Task: estimate the DFT (PBEsol) result for TaIr3Al2 (P4/mmm, no. 123) (at 10 gigapascals).
Answer: mean atomic volume 13.6 Å³ per atom

Q: What does AM05 give for InGaZnO4 (R3m)?
A: The mean atomic volume is 11.7 Å³ per atom.

Q: What does r2SCAN meta-GGA give for Mn4Co3Po (P4mm, no. 99)?
A: The mean atomic volume is 16.0 Å³ per atom.

Q: What does r2SCAN meta-GGA give for brezinaite (Cr3S4) (C2/m, no. 12)?
A: The mean atomic volume is 16.8 Å³ per atom.
When Cr3S4 (C2/m) is measured, the volume is 15.71 Å³/atom (diffraction).

Q: What does optPBE-vdW give for CaAuAs (P-6m2) (+4.5% uniaxial strain along [1-100])?
A: The mean atomic volume is 23.8 Å³ per atom.

Q: What does r2SCAN+rVV10 give for C12H28NiP2Se4 (P21/c, no. 14) (at 1.5 gigapascals)?
A: The mean atomic volume is 9.5 Å³ per atom.
When C12H28NiP2Se4 (P21/c) at ambient pressure is measured, the volume is 10.85 Å³/atom (100 K, diffraction).

Q: What does HSE06 hybrid DFT give for scandium monotelluride (P63/mmc, no. 194)?
A: The mean atomic volume is 25.0 Å³ per atom.
In experiments on ScTe (P63/mmc), the volume is 24.71 Å³/atom (293 K, diffraction).

Q: What does r2SCAN meta-GGA give for a randomly mixed alloy of Ag0.5Cu1.5O (Pn-3m, no. 224)?
A: The mean atomic volume is 13.9 Å³ per atom.

Task: estimate the r2SCAN meta-GGA result for Zr2NiAs2 (P63/mmc, no. 194).
Answer: mean atomic volume 17.5 Å³ per atom

Q: What does r2SCAN meta-GGA give for Y3Ni7Rh2 (R-3m, no. 166)?
A: The mean atomic volume is 14.8 Å³ per atom.

Task: estimate the r2SCAN meta-GGA result for BaAg3Cd2 (P6/mmm).
Answer: mean atomic volume 24.1 Å³ per atom

Q: What does DFT (PBEsol) give for ScIrCoGe (F-43m, no. 216) (at 15 gigapascals)?
A: The mean atomic volume is 13.1 Å³ per atom.

Task: estimate the r2SCAN meta-GGA result for KLiPu2S4 (Cmcm).
Answer: mean atomic volume 24.8 Å³ per atom

Task: estimate the r2SCAN meta-GGA result for OsCu5 (Cmmm, no. 65).
Answer: mean atomic volume 12.0 Å³ per atom

Q: What does PET-OMAD-S+D3(BJ) (machine-learned potential) give for Rb3K2AgBiSb (R3m, no. 160)?
A: The mean atomic volume is 35.8 Å³ per atom.

Q: What does r2SCAN meta-GGA give for ordered RhMo0.5W0.5O5 (Pmm2, no. 25)?
A: The mean atomic volume is 11.3 Å³ per atom.

Q: What does r2SCAN+U give for Li2Co(PO4)F (Pnma, no. 62)?
A: The mean atomic volume is 10.0 Å³ per atom.
Measurements on it find a volume of 10.08 Å³/atom (293 K, diffraction).

Q: What does r2SCAN meta-GGA give for NbTaCr (Imma, no. 74)?
A: The mean atomic volume is 16.4 Å³ per atom.

Task: estimate the r2SCAN+rVV10 result for AgSbO(SeO3)2 (Cmcm, no. 63).
Answer: mean atomic volume 13.6 Å³ per atom

Task: estimate the r2SCAN+rVV10 result for Cs2GeO2Se (P21/c, no. 14).
Answer: mean atomic volume 27.0 Å³ per atom

Task: estimate the r2SCAN meta-GGA result for Mg4MnS5 (C2/m, no. 12).
Answer: mean atomic volume 17.6 Å³ per atom

Q: What does DFT-LDA give for C2H3AuClN (P21/m, no. 11)?
A: The mean atomic volume is 11.9 Å³ per atom.

Task: estimate the PET-MAD-S 1.6 (machine-learned potential) result for cesium cadmium trichloride (P63/mmc, no. 194).
Answer: mean atomic volume 30.6 Å³ per atom
Experiment gives CsCdCl3 (Pm-3m) a volume of 28.12 Å³/atom (diffraction).

Task: estimate the r2SCAN+D3(BJ) result for C12H12Cl4N2Pt (P-1, no. 2).
Answer: mean atomic volume 11.4 Å³ per atom
In experiments on it, the volume is 11.68 Å³/atom (173 K, diffraction).

Task: estimate the r2SCAN meta-GGA result for wakefieldite (yttrium vanadate).
Answer: mean atomic volume 13.3 Å³ per atom
Experimentally, YVO4 (I41/amd) has a volume of 13.28 Å³/atom (diffraction).

Q: What does HSEsol give for ordered Mg0.75Cd0.25Te (P-43m, no. 215)?
A: The mean atomic volume is 33.3 Å³ per atom.

Task: estimate the r2SCAN+rVV10 result for C12H16N6NiO2S2 (P-1, no. 2).
Answer: mean atomic volume 10.3 Å³ per atom
Experiment gives C12H16N6NiO2S2 (P-1) a volume of 11.05 Å³/atom (293 K, diffraction).

Q: What does DFT (PBEsol) give for X2-scandium monosilicate (ε_biax = +0.75% in the (001) plane)?
A: The mean atomic volume is 11.7 Å³ per atom.

Task: estimate the r2SCAN meta-GGA result for MgRhPtAl (F-43m, no. 216).
Answer: mean atomic volume 14.2 Å³ per atom

Q: What does DFT (PBEsol) give for Ca2MgO3 (Immm) (at 3 GPa)?
A: The mean atomic volume is 11.9 Å³ per atom.

Task: estimate the MACE-MPA-0+D3(BJ) (machine-learned potential) result for Ca3In2O6 (I4/mmm, no. 139).
Answer: mean atomic volume 14.8 Å³ per atom

Q: What does r2SCAN+U give for Sc6PuO12 (R-3)?
A: The mean atomic volume is 11.8 Å³ per atom.